Calculated properties

Li2MgO2 (P-3m1) by r2SCAN+rVV10 => total magnetic moment per atom 0.00 μ_B/atom
LiGaS2 (I-42d) by r2SCAN+rVV10 => E_form -1.19 eV atom⁻¹
AuAsP2Se7 (C2), sheet, 1 layer by PET-OMat-S+D3(BJ) (machine-learned potential) => cleaving energy 0.36 J/m^2
CsSnAs (cesium tin arsenide) (P63mc) by PBEsol+D3(BJ) => Θ_D (elastic) 187.8 K
CsVNF3 (R3m) by r2SCAN => total magnetic moment per atom 0.00 μ_B/atom
perovskite potassium metatantalate by PBE => volume 12.8 A^3/atom; vs experiment: volume = 12.69 Å³/atom (298 K, diffraction)
Li3Lu(BO3)2 (P-3) by HSE06 => ion-clamped dielectric constant 2.76, frequency of the lowest-lying optic mode at the zone centre 94 1/cm, highest optical phonon frequency for q → 0 including the nonanalytic term 1404 1/cm, mean polar phonon frequency 128 1/cm
Na2GeS3 (Pnma) by r2SCAN => calculated E_g (direct) 1.16 eV
Hf2TlC MAX phase by r2SCAN => theoretical density 13.41 g/cm³, formation energy ΔE_cp relative to the most competing phases -41 meV/atom, atomization energy per atom 6.33 eV atom⁻¹, electronic DOS g(E_F) 0.23 per eV per atom; vs experiment: density = 13.65 g/cm³ (M2AX (211 MAX phase), theoretical density from lattice parameters)
Al3PAs2 (I-4m2) by LDA => bulk elastic modulus 80 GPa
LuYBi2 intermetallic (R-3m) by r2SCAN+rVV10 => calculated energy band gap 0.00 eV
LiGaSiO4 (I-4) by HSE06 => calculated energy band gap 6.20 eV